Calculated properties

formula & symmetry & case & expt. & theory & result \\
\hline
CaSnTe2 & P4/nmm & (001)-oriented surface & - & r2SCAN+rVV10 & surface ionisation energy 4.30 eV \\
CaO2 (calcium dioxide) & Pna2_1 & (110)-oriented surface, terminated by O over O and CaO, from the bulk band edges & - & HSE06 & E_vac − E_CBM 0.21 eV \\
Sr3Cr2O8 & C2 & - & - & r2SCAN+U & energy above the hull (EAH) 0.0 meV/atom; crystallographic density Dx 4.57 g/cm³ \\
Ca4OCl6 & P6_3mc & - & - & r2SCAN & m* of holes parallel to the (001) plane 8.7 m_e; hole effective mass along [001] 7.9 m_e \\
MnNi6Al5 & Cmmm & - & - & r2SCAN & bulk elastic modulus 172 GPa \\
C32H30Ag2N4O8 & P-1 & - & - & r2SCAN + spin-orbit coupling & hole-band spin splitting 0.00 meV; spin-splitting parameter α of the valence band 0.00 eV Å; magnitude of the conduction-band spin splitting 0.00 meV; spin-splitting coefficient αCB 0.00 eV Å \\
Ir3Si2 & P-3m1 & - & - & vdW-DF3-opt1 & atomic volume 14.2 Å³/atom \\
Sc6GeTe2 & Pnma & - & - & r2SCAN & Sc 3d PDOS at EF (states/eV/Sc atom) 0.85; Ge 4s PDOS at EF (states/eV/Ge atom) 0.004; Ge 4p PDOS at EF (states/eV/Ge atom) 0.060; Te 5s PDOS at EF (states/eV/Te atom) 0.004; Te 5p PDOS at EF (states/eV/Te atom) 0.037 \\
K2UNpS6 & P2_1/c & - & - & r2SCAN+rVV10 & energy above the hull (EAH) 64 meV/atom; cohesive energy 4.68 eV atom⁻¹; crystallographic density Dx 4.65 g/cm³; formation energy with SOC -1.577 eV atom⁻¹ \\
TaTi6 & I4/mmm & - & - & PBEsol & average DOS within approximately ±0.2 eV of the Fermi level 1.982 states/eV per atom; Voigt–Reuss–Hill shear modulus 25.95 GPa; Hill-averaged Young's modulus 72.65 GPa; C11 134.7 GPa; C12 112.5 GPa; C13 110.3 GPa \\
LiTl3Np2Te6 & C2/m & - & - & r2SCAN+rVV10 & formation enthalpy -0.84 eV atom⁻¹ \\
gamma′-tetrairon mononitride & - & - & saturation moment per atom 1.772 μB (powder, magnetization) & vdW-DF3-opt2 & net magnetization 1.90 μB/atom \\
YbTaO4 (ytterbium orthotantalate) & P2/c & - & - & r2SCAN & electric field gradient Vzz at Ta -29.4 ×10²¹ V/m²; tantalum electric field gradient (EFG) asymmetry parameter 0.22; Ta NQCC (absolute value) 2255 MHz; highest Ta NQR frequency 481 MHz \\
Zr2ZnC & R-3m & - & - & r2SCAN & density of states at the Fermi level 0.32 per eV per atom \\
La2PH2I & P-3m1 & - & - & r2SCAN & atomic volume 21.6 Å³/atom \\
In2GaP3 & I-4m2 & -1.5% biaxial strain in the (001) plane & - & PBEsol & lowest zone-center optical phonon frequency (negative if imaginary) 59.69 1/cm; average κL at 300 K 37.92 W m⁻¹ K⁻¹; κL perpendicular to c at 300 K 41.17 W m⁻¹ K⁻¹; isotopically pure lattice thermal conductivity κ_pure at 300 K, averaged over x, y and z 38.83 W m⁻¹ K⁻¹ \\